* Al6Ga2Rh (P-62m, No. 189): DFT-LDA computed E_gap 0.00 eV
* Hg4Se3Te (R3m, No. 160): GGA-PBEsol V/N 30.4 Å3/atom
* Ta2MgN4 (Cmcm, No. 63): HSE06 + SOC undoped electrical conductivity over relaxation time at 600 K 1.3e-05 ×10¹⁸ per Ω m s, undoped electrical conductivity over relaxation time at 900 K 0.0017 ×10¹⁸ per Ω m s
* zircon-type VTbO4: vdW-DF-cx isotropic shear modulus 50.3 GPa, Young's modulus of a randomly oriented polycrystal 135 GPa, effective isotropic Poisson ratio 0.338, elastic stiffness constant C11 254 GPa, elastic stiffness constant C12 48.9 GPa, elastic stiffness constant C13 84.0 GPa; vs expt.: C11 = 240 GPa, C12 = 55 GPa
* PtSn2 (I4/mcm): BEEF-vdW DOS within ~0.2 eV of E_F 0.487 states/eV per atom
* AuOF (R-3, No. 148), point defect V(F): HSE (+1/0) defect level above the top of the valence band 1.25 eV, donor ionization energy (+1/0) 1.98 eV, acceptor ionization energy (0/-1) 2.84 eV, (0/-1) defect level below the bottom of the conduction band 0.39 eV
* W5NbTa4 (P4/mmm, No. 123): GGA-PBEsol V/N 16.5 Å3/atom
* ScAlTeO6 (P-31c): r²SCAN scandium phonon band centre 256 cm⁻¹, aluminum phonon band centre 425 cm⁻¹, tellurium phonon band centre 268 cm⁻¹, oxygen phonon band centre 494 cm⁻¹